Simulation summary

According to GGA-PBEsol, VNbIn$_2$O$_8$ [P2, #3] has an average electronic part of the relative permittivity of 6.035, an isotropically averaged linear thermal expansion coefficient (TEC) at room temperature of 5.181 ppm/K, a thermodynamic Grüneisen parameter γ$_{th}$ at room temperature of 0.967, a molar heat capacity at constant pressure and 300 K of 228.4 J/(mol K), a standard entropy at 298.15 K of 227.2 J/(mol K) and a n$_∞$ (orientational average) of 2.457.

At the GGA-PBEsol level, scandium aluminate (ScAlO3) [R3c, #161] shows an average electronic part of the relative permittivity of 4.242, an isotropically averaged linear thermal expansion coefficient (TEC) at room temperature of 5.603 ppm/K, a thermodynamic Grüneisen parameter γ$_{th}$ at room temperature of 1.014, a molar heat capacity at constant pressure and 300 K of 89.15 J/(mol K), a standard entropy at 298.15 K of 68.75 J/(mol K) and a n$_∞$ (orientational average) of 2.060. As measured, ScAlO3 (Pnma) has a linear thermal expansion coefficient of 9 10⁻⁶/K (283 to 1373 K, high-temperature X-ray powder diffraction).

According to GGA-PBEsol, MoCa$_2$SeO$_8$ [I$\bar{4}$, #82] has an average electronic part of the relative permittivity of 3.768, an isotropically averaged linear thermal expansion coefficient (TEC) at room temperature of 13.14 ppm/K, a thermodynamic Grüneisen parameter γ$_{th}$ at room temperature of 1.355, a molar heat capacity at constant pressure and 300 K of 228.2 J/(mol K), a standard entropy at 298.15 K of 235.6 J/(mol K) and a n$_∞$ (orientational average) of 1.941.

According to GGA-PBEsol, Be$_3$MgO$_4$ [Cm, #8] has an average electronic part of the relative permittivity of 3.125, an isotropically averaged linear thermal expansion coefficient (TEC) at room temperature of 5.708 ppm/K, a thermodynamic Grüneisen parameter γ$_{th}$ at room temperature of 1.001, a molar heat capacity at constant pressure and 300 K of 120.24 J/(mol K), a standard entropy at 298.15 K of 80.16 J/(mol K) and a n$_∞$ (orientational average) of 1.768.

At the GGA-PBEsol level, Be$_3$MgP$_2$N$_6$ [P1, #1] shows an average electronic part of the relative permittivity of 4.592, an isotropically averaged linear thermal expansion coefficient (TEC) at room temperature of 4.305 ppm/K, a thermodynamic Grüneisen parameter γ$_{th}$ at room temperature of 1.005, a molar heat capacity at constant pressure and 300 K of 163.0 J/(mol K), a standard entropy at 298.15 K of 100.37 J/(mol K) and a n$_∞$ (orientational average) of 2.143.

According to GGA-PBEsol, Pb$_3$CaF$_8$ [Pm$\bar{3}$m, #221] has an average electronic part of the relative permittivity of 3.161, an isotropically averaged linear thermal expansion coefficient (TEC) at room temperature of 22.99 ppm/K, a thermodynamic Grüneisen parameter γ$_{th}$ at room temperature of 2.273, a molar heat capacity at constant pressure and 300 K of 292.1 J/(mol K), a standard entropy at 298.15 K of 398.8 J/(mol K) and a n$_∞$ (orientational average) of 1.778.

According to GGA-PBEsol, CaSr$_3$Se$_4$ [Pm$\bar{3}$m, #221] has an average electronic part of the relative permittivity of 5.524, an isotropically averaged linear thermal expansion coefficient (TEC) at room temperature of 14.94 ppm/K, a thermodynamic Grüneisen parameter γ$_{th}$ at room temperature of 1.505, a molar heat capacity at constant pressure and 300 K of 197.28 J/(mol K), a standard entropy at 298.15 K of 316.40 J/(mol K) and a n$_∞$ (orientational average) of 2.350.

At the GGA-PBEsol level, ZrHfGe$_2$O$_8$ [I$\bar{4}$, #82] shows an average electronic part of the relative permittivity of 4.823, an isotropically averaged linear thermal expansion coefficient (TEC) at room temperature of 4.398 ppm/K, a thermodynamic Grüneisen parameter γ$_{th}$ at room temperature of 1.031, a molar heat capacity at constant pressure and 300 K of 217.6 J/(mol K), a standard entropy at 298.15 K of 197.6 J/(mol K) and a n$_∞$ (orientational average) of 2.196.

According to GGA-PBEsol, Be$_4$SO$_3$ [Cm, #8] has an average electronic part of the relative permittivity of 4.022, an isotropically averaged linear thermal expansion coefficient (TEC) at room temperature of 10.66 ppm/K, a thermodynamic Grüneisen parameter γ$_{th}$ at room temperature of 1.646, a molar heat capacity at constant pressure and 300 K of 125.52 J/(mol K), a standard entropy at 298.15 K of 84.80 J/(mol K) and a n$_∞$ (orientational average) of 2.006.

According to GGA-PBEsol, Al6AsN5 [P31m] has an average electronic part of the relative permittivity of 5.884, an isotropically averaged linear thermal expansion coefficient (TEC) at room temperature of 3.831 ppm/K, a thermodynamic Grüneisen parameter γ$_{th}$ at room temperature of 0.811, a molar heat capacity at constant pressure and 300 K of 204.8 J/(mol K), a standard entropy at 298.15 K of 163.9 J/(mol K) and a n$_∞$ (orientational average) of 2.426.

According to GGA-PBEsol, InLuSi$_2$O$_7$ [C2, #5] has an average electronic part of the relative permittivity of 3.401, an isotropically averaged linear thermal expansion coefficient (TEC) at room temperature of 1.830 ppm/K, a thermodynamic Grüneisen parameter γ$_{th}$ at room temperature of 0.356, a molar heat capacity at constant pressure and 300 K of 190.2 J/(mol K), a standard entropy at 298.15 K of 193.7 J/(mol K) and a n$_∞$ (orientational average) of 1.844.

According to GGA-PBEsol, Cu$_4$SrBaO$_4$ [I$\bar{4}$m2, #119] has an average electronic part of the relative permittivity of 6.171, an isotropically averaged linear thermal expansion coefficient (TEC) at room temperature of 14.51 ppm/K, a CTE perpendicular to c at room temperature of 34.77 ppm/K, a CTE ∥ c at room temperature of -25.99 ppm/K, a thermodynamic Grüneisen parameter γ$_{th}$ at room temperature of 1.378 and a molar heat capacity at constant pressure and 300 K of 217.7 J/(mol K).